{"compound": "TaS2Br2", "space_group": "P-1", "method": "DFT-HSE06", "computed least direct gap [eV]": 2.46, "computed band gap with spin-orbit coupling [eV]": 2.37, "computed least direct gap with spin-orbit coupling [eV]": 2.43}
{"compound": "triclinic Sr4Hf3SnO12(001) slab", "space_group": "P-1", "system": "top layer Sr2O2, then 2 O and HfSn and, on the other side, top layer 2 O, then 2 Hf", "method": "DFT-r2SCAN", "mean surface energy [J/m²]": 1.31, "filled surface states above valence top [eV]": 1.00, "mean tensile surface stress averaged over directions [N/m]": 1.0}
{"compound": "orthorhombic SrSF", "space_group": "Cmce", "method": "DFT-r2SCAN", "electrons per atom (filled shells, S 3p)": 4.7, "band centre from the valence band top (filled shells, S 3p) [eV]": -3.11, "electrons per atom (filled shells, F 2p)": 5.8, "band centre from the valence band top (filled shells, F 2p) [eV]": -5.94}
{"compound": "trigonal SnGeC4", "space_group": "P3m1", "method": "PET-OMAD-S (machine-learned potential)", "lowest optical phonon at the zone centre (negative if imaginary) [cm⁻¹]": -43.27}
{"compound": "Sr4PtO6", "space_group": "R-3c", "method": "DFT-r2SCAN", "volume [Å³/atom]": 15, "measured": "volume 14.81 Å³/atom (diffraction)"}
{"compound": "P63/mmc Cr2AlC(0001) on P63/mmc GaS(0001)", "method": "r2SCAN+rVV10", "remark": "this method failed a lab check: work of separation", "work of separation [J/m²]": 1.44}
{"compound": "orthorhombic BiSbO4", "space_group": "Cmcm", "method": "DFT-r2SCAN", "distance to the next valence band [eV]": 0.01}
{"compound": "Mg14ZnCoO16", "space_group": "P4/mmm", "method": "r2SCAN+U", "mean Bader charge (Mg) [e]": 1.74, "mean Bader charge (Zn) [e]": 1.30, "mean Bader charge (Co) [e]": 1.32, "mean Bader charge (O) [e]": -1.69}
{"compound": "Ba2Mg2P2O", "space_group": "I4/mmm", "method": "MACE-MPA-0 (machine-learned potential)", "lowest optical phonon at the zone centre (negative if imaginary) [cm⁻¹]": 74.14}
{"compound": "Ba2LaPd4Sn3", "space_group": "C222", "system": "Cs substituting for Ba, 1 in 6", "method": "optPBE-vdW", "density of states within about 0.4 eV of the Fermi level [states/eV per atom]": 0.625}
{"compound": "La4GaCBi", "space_group": "Cmcm", "method": "DFT-r2SCAN", "absorption of a small sphere in water (400 to 700 nm) [μm²/μm³]": 16, "absorption of a small sphere in water (700 to 1350 nm) [μm²/μm³]": 6.1}
{"compound": "CoSi on ZnS(110)", "method": "r2SCAN with HSE06 band edges", "remark": "this method failed a lab check: a barrier's change between two contacts on one III–V crystal; this method failed a lab check: a barrier's change between two nitrides or other such compounds on Si or Ge", "electron barrier [eV]": 1.41, "hole barrier [eV]": 1.95}